Simulation summary

Compound, Symmetry, System, Method, Remark, Theoretical direct band gap [eV], observed
kesterite CZTSe, -, external pressure of 6 GPa, HISS+SOC, -, 1.283, Cu2ZnSnSe4 (I-4) at ambient pressure: band gap 1.0 eV
ordered Ga₀.₅Al₀.₅O, "R3̄m, no. 166", "ε_[11̄00] = -1.2%, uniaxial", HSE06, doubtful, 1.124, -
AgGaS₄Zn₂, "I4̄2m, no. 121", -, optB88-vdW, -, 1.425, -
AlAsGaSb, "R3m, no. 160", "biaxial ε∥ = -2%, (0001) plane", N12-SX, -, 0.338, -
Cd₅S₄Se₂Zn, "Pmm2, no. 25", -, WC, -, 0.956, -
GaAl6P4As3, R3m, -1% biaxial strain in the (11-20) plane, HSE06, -, 2.439, -
MgSTe₃Zn₃, "R3m, no. 160", same cell size and shape as CdZn₃STe₃, TPSSh, -, 1.905, -
rhombohedral lanthanum gallate, -, -, HLE16, doubtful, 1.936, LaGaO3 (Pnma): band gap 4.4 eV
CaN₂SrZn, "I4mm, no. 107", -, r²SCAN, -, 1.148, -
ordered In₀.₇₅Ga₀.₂₅Se, "R3m, no. 160", "under biaxial strain of +2% in the (0001) plane, other dimensions fixed", GW (G0W0 from r²SCAN), -, 1.024, -
C₂CsNiRb, "P6̄m2, no. 187", -, LDA, -, 0.743, -
C16H12N8Se2, P-1, at 4.5 GPa, SCAN0, -, 3.527, -
SrPb4Se4S, Immm, -2% biaxial strain in the (100) plane, r²SCAN, -, 1.049, -
BrISr, "P4/nmm, no. 129", -, HSE06, -, 4.782, BrISr (Pnma): optical gap 5.7 eV (78 K)
perovskite potassium tantalate, -, input structure in space group P4mm, GGA-PBEsol, -, 2.705, "smallest direct gap 4.15 eV (295 K, spectroscopic ellipsometry)"
Pb₃S₂Se₂Sn, "Pmm2, no. 25", "ε_[100] = +0.5%, uniaxial", r²SCAN, -, 0.245, -